Within r²SCAN, InPd₁₂Y₄ in #229 is found to have an absorption of a small sphere in water (400 to 700 nm) of 14 μm²/μm³ and an absorption of a small sphere in water (700 to 1350 nm) of 4.3 μm²/μm³. The carbon-phosphorus pair (CN–PSi) in β-Si₃N₄ was studied in HSE, where its net spin moment (charge +2) equals 0 μB, its net spin moment (charge +1) equals 1 μB, its net spin moment (charge 0) equals 0 μB and its net spin moment (charge -2) equals 0 μB. ZrMgSe₃ in #11 was studied in r2SCAN+rVV10, where its mean on site force constant (Mg) equals 72 N/m, its mean on site force constant (Zr) equals 150 N/m and its mean on site force constant (Se) equals 108 N/m. Within HSE, an oxygen vacancy (VO) in m-ZrO₂ (atomic position 4e: 0.43, 0.17, 0.66) (remark: further charges may be stable) is found to have a transition level above valence band (+2/+1) of 3.65 eV, a transition level below conduction band (+2/+1) of 1.56 eV, a transition level above valence band (+1/0) of 4.13 eV and a transition level below conduction band (+1/0) of 1.08 eV. Sn₂ZnTm in #129 was studied in r²SCAN, where its plasma frequency equals 5.44 eV, its rms Fermi velocity equals 8.38 ×10⁵ m/s, its resistivity times mean free path equals 14.8 ×10⁻¹⁶ Ω m², its lowest plasma frequency equals 4.22 eV, its highest plasma frequency equals 5.96 eV and its resistivity times mean free path along best axis equals 12.8 ×10⁻¹⁶ Ω m². Within GGA-PBEsol, vanadium-site indium (In_V) in VTi₂O₆ in #21 (1 out of 4) is found to have a density of states within about 0.4 eV of the Fermi level of 0.278 states/eV per atom, a spin polarisation near the Fermi level of 45.85 %, a net spin moment of the cell of 1.998 μB and a largest spin moment on one atom of 0.595 μB. PaTl₂LiSe₄ in #10 was studied in r2SCAN+rVV10, where its mean Bader basin volume (Li) equals 4.1 Å³, its mean Bader basin volume (Tl) equals 30.0 Å³, its mean Bader basin volume (Pa) equals 20.2 Å³ and its mean Bader basin volume (Se) equals 33.6 Å³. Within RS-DDH, MgCdS2 in C2/m is found to have a calculated band gap of 2.61 eV. Au₄Y₂Mg₃ in #164 was studied in GGA-PBEsol, where its calculated band gap equals 0.00 eV. CoNa₆F₈ in #225 was studied in r2SCAN+U, where its electrons per atom (filled shells, Co 3d) equals 7.2, its band centre from the valence band top (filled shells, Co 3d) equals -2.11 eV, its electrons per atom (filled shells, F 2p) equals 5.8 and its band centre from the valence band top (filled shells, F 2p) equals -3.37 eV. Al₂MgGeO₆ in #148 was studied in DD-RSH-CAM, where its calculated band gap equals 8.81 eV. TaS4 in C2/c was studied in r2SCAN+rVV10, where its bulk over shear modulus equals 2.09, its longitudinal sound speed equals 2.90 km/s, its transverse sound speed equals 1.57 km/s, its mean sound speed equals 1.75 km/s, its Debye temperature equals 185 K and its minimum lattice thermal conductivity equals 0.42 W/(m K). Sc₂Y₄C₃S₃ in #15 was studied in r2SCAN shifted to the HSE06 gap, where its refractive index at long wavelengths equals 3.30, its electronic permittivity equals 10.9, its refractive index at 589 nm equals 3.33, its birefringence at long wavelengths equals 0.349, its birefringence at 589 nm equals 0.383 and its onset of direct absorption at 1 per μm equals 1.05 eV. PtV₂Nb₂ in #8 was studied in GGA-PBEsol, where its volume equals 15.1 Å³/atom. Within r²SCAN, Zr₂Mg₃Sc in #12 is found to have a field gradient Vzz (Sc) of -1.99 ×10²¹ V/m², a field gradient's asymmetry (Sc) of 0.07, a quadrupole coupling size (Sc) of 10.6 MHz and a highest NQR line (Sc) of 2.26 MHz. SrMnF6 in R-3m was studied in r2SCAN+U, where its mean spins with what they induce (Mn) equals 3 μB. Ni₅CaSb₃ in #63 was studied in r²SCAN, where its calculated band gap equals 0.00 eV. Cs3TaTe2S2 in Pnma was studied in HSE, where its calculated band gap equals 2.74 eV. Within PET-OMat-S (machine-learned potential), a neutral Pd-on-Ni antisite in PdNi2Si2 in P4/mbm (30-atom cell, from the pure elements) is found to have a formation energy of 0.34 eV. Within r²SCAN, ScY₄Se₄ in #87 is found to have a mean Bader charge (Y) of 1.46 e, a mean Bader charge (Sc) of 0.99 e and a mean Bader charge (Se) of -1.71 e. Within r²SCAN, TaRuAs in F-43m is found to have a powder d of 28.1 pm/V, a largest d with pump and harmonic polarised alike of 38.4 pm/V, a refractive index of 4.239 and a Miller ratio of 0.006 pm/V. Within r²SCAN, BaO₂ in #64 (remark: has imaginary modes) is found to have a most imaginary phonon frequency of -45 cm-1 and a highest phonon frequency of 886 cm-1. BiGa₅Sr₅ in #187 was studied in r²SCAN, where its absorption of a small sphere in water (400 to 700 nm) equals 15 μm²/μm³ and its absorption of a small sphere in water (700 to 1350 nm) equals 3.2 μm²/μm³. Within HSE, delafossite CuRhO2 in R-3m is found to have a calculated least direct gap of 3.01 eV and a calculated band gap with spin-orbit coupling of 2.26 eV. Experiment gives it a band gap of 1.9 eV (3-layer polytype, powder, absorption edge in diffuse reflectance). amorphous Sn-In-Zr-Ga-O (cation ratio Sn:In:Zr:Ga = 29:28:25:18) was studied in r2SCAN+rVV10 (remark: a learned potential made the glass; this method failed its lab check; its conductivities tend to be low), where its Allen-Feldman thermal conductivity at 300 K equals 0.875 W/(m K) and its thermal diffusivity at 300 K equals 0.351 mm²/s. Within r²SCAN, SrCa2 in P-3m1 is found to have a nearest neighbours (Ca–Ca) of 3.93 Å and a nearest neighbours (Sr–Sr) of 4.07 Å. Ni₃Pd₃Pt₂ in #47 was studied in SevenNet-l3i5 (machine-learned potential), where its volume equals 13.8 Å³/atom. PbS(100) covered by BaF₂(110), fit 2 was studied in r2SCAN+rVV10 with HSE06 band edges, where its valence offset (film less substrate) equals -5.09 eV and its conduction offset (film less substrate) equals 3.30 eV. Within HSE, C12H14N6Ni in P-1 is found to have a calculated band gap of 4.49 eV. Within r²SCAN, Li₃AlMo₂O₁₄As₂ in #2 is found to have a quadrupole coupling size (Mo) of 2.86 MHz, a highest NQR line (Mo) of 0.760 MHz, a field gradient Vzz (As) of 6.18 ×10²¹ V/m², a field gradient's asymmetry (As) of 0.51, a quadrupole coupling size (As) of 46.5 MHz and a highest NQR line (As) of 24.2 MHz. SnMn₂CrN in #123 was studied in r²SCAN, where its colour CIELAB (L*) equals 77, its colour CIELAB (a*) equals 0.00, its colour CIELAB (b*) equals 5 and its colour CIELAB (C*) equals 5. Within r²SCAN, ZnNd₂BaO₅ in #140 is found to have a volume of 14.7 Å³/atom. In the lab, it shows a volume of 14.72 Å³/atom (diffraction).